compound, space group, case, method, remark, result, measured
Au2 Ba3 In7, R-3m, -, DFT-r2SCAN, -, absorption of a small sphere in water (400 to 700 nm) 18 μm²/μm³; absorption of a small sphere in water (700 to 1350 nm) 4.5 μm²/μm³, -
Al1 Cs1 H8 N4, P4/n, -, r2SCAN+rVV10, -, hole mass (in the ab plane) 14 m_e; hole mass (along c) 3.4 m_e, -
MgZnIn, F-43m, -, DFT-r2SCAN, -, formation energy -0.11 eV per atom, -
Cs2 F12 Mo3 Tl1, C2/m, -, r2SCAN+U, -, effective density of valence states at 300 K 1.9e+20 per cm³; distance to the next valence band of its spin 0.17 eV; distance to the valence top of the other spin 0.26 eV, -
Ag1 Cu1 F4, I4/mcm, -, DFT-r2SCAN, -, bulk over shear modulus 3.50; longitudinal sound speed 4.07 km/s; transverse sound speed 1.85 km/s; mean sound speed 2.08 km/s; Debye temperature 266 K; minimum lattice thermal conductivity 0.79 W/(m K), -
Ir4 Sc11, Fm-3m, -, DFT-r2SCAN, "metallic, and in good metals electrons carry most of the heat", bulk over shear modulus 2.94; longitudinal sound speed 4.69 km/s; transverse sound speed 2.27 km/s; mean sound speed 2.55 km/s; Debye temperature 280 K; minimum lattice thermal conductivity 0.70 W/(m K), -
Cr1 Mn1 P1, P-62m, -, DFT-HSE06, -, calculated band gap 0.00 eV, -
Bi1 La1 Na2 S4, P2/m, -, r2SCAN+rVV10, -, energy above hull 0.0 meV/atom; cohesive energy 4.18 eV/atom; density 4.46 g/cm³; formation energy with spin-orbit coupling -1.467 eV/atom, -
Br6 Cd1 Rb4, R-3c, -, r2SCAN+rVV10, -, formation energy -1.76 eV per atom, formation enthalpy = -1920 kJ/mol (by solution calorimetry)
F3 K1 Mn1 (001), P2_1/m, 8.8 Å film, HSEsol, not the ground state, surface ionization energy 5.57 eV, -
Al2 Mg1 N4 Ti1, Pmn2_1, -, DFT-HSE06, -, calculated band gap 4.84 eV, -
B2 Ir2 Rh1 Sc1, Cmmm, -, DFT-r2SCAN, -, "sizes of spin moments (with spin-orbit coupling, Sc) 0.25 μB", -